First-principles data

Formula  Space group  Case  Functional  Remark  Result  experimental value
ThCu3Al2  Cmmm  -  DFT-r2SCAN  -  unscreened plasma energy of free electrons 4.27 eV; least unscreened plasma energy over polarisations 4.04 eV; lowest plasmon 14.95 eV; plasmonic quality −ε1/ε2 at 633 nm 0.08; sunlight absorbed by an opaque piece 39 %; daylight through a 10 nm film 18 %  -
cubic zinc sulfide  -  -  DFT-r2SCAN  -  volume 19.6 Å³/atom  volume = 19.84 Å³/atom (diffraction)
Ba2La2MnW2O12  No. 166  -  r2SCAN + SOC  -  orbital moments (spins along a, Mn) 0.011 μB; orbital moments (spins along a, W) -0.005 μB  -
ternary skutterudite Ge3Ir2Se3  -  -  perturbation theory (r2SCAN)  -  electronic permittivity, as AMSET was given it 13.7  -
AgAlGeS4  No. 82  -  WC  -  energy of formation -0.61 eV/atom  -
La3Cu2Si4  No. 12  -  DFT-r2SCAN  -  mean Bader basin volume (La) 22.4 Å³; mean Bader basin volume (Cu) 16.3 Å³; mean Bader basin volume (Si) 22.0 Å³  -
La3As2Te  No. 164  -  DFT-r2SCAN  -  superconducting temperature at other mu star (0.10) 0.00 K; superconducting temperature at other mu star (0.16) 0.00 K  -
Cs2IrOCl5  No. 63  -  r2SCAN+rVV10 and HSE06  -  strongest infrared line 301 cm-1; strongest infrared line's intensity 188 km/mol; total infrared intensity 800 km/mol; highest polar longitudinal frequency 822 cm-1  -
nickel stannate  No. 148  -  DFT-HSE06  -  largest spin moment on one atom 1.756 μB  -
W70Si30 glass  -  -  DFT-r2SCAN  a learned potential made the glass; this method failed its lab check  total thermal conductivity at 300 K 4.75 W/(m K); electronic thermal conductivity at 300 K 4.24 W/(m K); vibrational thermal conductivity at 300 K 0.51 W/(m K)  -
Zr6Ni16Ga7  Fm-3m  -  DFT-r2SCAN  metallic, and in good metals electrons carry most of the heat  bulk over shear modulus 2.22; longitudinal sound speed 5.78 km/s; transverse sound speed 3.07 km/s; mean sound speed 3.43 km/s; Debye temperature 429 K; minimum lattice thermal conductivity 1.2 W/(m K)  -
FeB-type TiSi  Pnma  -  DFT-r2SCAN  -  mean on site force constant (Ti) 192 N/m; mean on site force constant (Si) 211 N/m  -
CdGa4As4Se  No. 160  -  r2SCAN + SOC  The undoped crystal's own electrons and holes change the coefficient by 10 μV/K or more up to 10¹⁸ per cm³ at 900 K, and the second set's often at heavier doping and lower temperature too. Those values hang on the gap, and on giving electrons and holes the same relaxation time. r2SCAN usually makes a gap too narrow. HSE06 gives these bands a gap of 1.04 eV  undoped Seebeck coefficient with scattering by density of states (600 K) -529 μV/K; undoped Seebeck coefficient with scattering by density of states (900 K) -343 μV/K  -
Nb4Ru5Ir  No. 2  -  DFT-r2SCAN  -  states at the Fermi level per eV per atom of its element (Nb 4d) 0.50; states at the Fermi level per eV per atom of its element (Ru 4d) 0.52; states at the Fermi level per eV per atom of its element (Ir 5d) 0.38  -
ilmenite-type lithium metaarsenate  No. 148  evaluated at temperature T = 300 K  DFT-r2SCAN  -  lattice thermal conductivity (a) 28 W/(m K); lattice thermal conductivity (b) 28 W/(m K); lattice thermal conductivity (c) 7.3 W/(m K)  -
La3NiPd3  No. 44  -  DFT-r2SCAN  -  interband ε2 (3 eV) 13; interband ε2 (5 eV) 6.9  -
Pd8Ag  No. 139  -  DFT-r2SCAN  -  density 11.66 g/cm³; energy above competing phases 13 meV/atom; cohesive energy 3.97 eV/atom; states at Fermi level 1.37 per eV per atom  -
C2H6Hg  No. 14  -  r2SCAN+D3(BJ)  -  volume 10.5 Å³/atom  -
(100) HfZr2Ga2 surface  No. 127  film thickness 3.6 Å  DFT-r2SCAN  -  surface energy 2.25 J/m2  -
C12H20N2O6  No. 2  -  r2SCAN+rVV10  -  nearest neighbours (H–O) 1.01 Å; nearest neighbours (H–N) 1.02 Å; nearest neighbours (C–H) 1.09 Å; nearest neighbours (C–O) 1.22 Å  -
C4H4TlI3N2  No. 2  P = 2 GPa  HSE06+D3(BJ)  doubtful  hole mass (harmonic mean over directions) 3.388 m_e  -
B1 magnesium selenide  -  -3% equibiaxial strain in (001), other strain components zero  SCAN0  -  calculated smallest direct gap 5.124 eV  unstrained MgSe (zinc blende, F-43m): band gap = 4.05 eV (300 K)
LiNbO3-type magnesium metastannate  -  -  DFT-r2SCAN  -  hole self-trapping energy 0.67 eV; depth of the self-trapped hole's level 1.85 eV; depth of the level of a hole self-trapped on O 1.85 eV  -
Cs4LaNp3O12  No. 139  -  r2SCAN+U  -  volume 17.4 Å³/atom  -
Cu2CdSnTeSe3  No. 8  -  r2SCAN+rVV10  -  calculated band gap 0.00 eV  -
Pb2Sn2Se3Te  No. 99  -  B1WC  -  calculated smallest direct gap 0.900 eV  -
Ta4CN  No. 164  -  DFT-PBEsol  -  resistivity times mean free path, ρλ (in the basal plane) 12.13 10⁻¹⁶ Ω m²; resistivity times mean free path, ρλ (along c) 9.761 10⁻¹⁶ Ω m²; Poisson's ratio (Hill average) 0.286; longitudinal speed of sound in a polycrystal 5.501 km/s; transverse speed of sound in a polycrystal 3.012 km/s; elastic Debye temperature 421.1 K  -
(010) Mg5CdS6 surface  No. 12  film thickness 5.5 Å  DFT-HSE06  -  surface electron affinity 3.73 eV  -
FrMn4O8  No. 12  -  r2SCAN+U  -  mean electron mass 2.80 m_e  -
DyZn12  I4/mmm  -  DFT-r2SCAN  -  colour CIELAB (L*) 85; colour CIELAB (a*) -2; colour CIELAB (b*) -4; colour CIELAB (C*) 5  -
CaSi2  I41/amd  (001) surface, ending in half a plane of Si over Si and, on the other side, ending in half a plane of Si over Ca  DFT-r2SCAN  -  mean surface energy 1.09 J/m²; mean tensile surface stress averaged over directions 2.2 N/m  -
LiGdCu2P2  No. 164  -  DFT-r2SCAN  -  states at the Fermi level per eV per atom of its element (Gd 5d) 0.091; states at the Fermi level per eV per atom of its element (Gd 4f) 0.006; states at the Fermi level per eV per atom of its element (Cu 3d) 0.024; states at the Fermi level per eV per atom of its element (P 3p) 0.056  -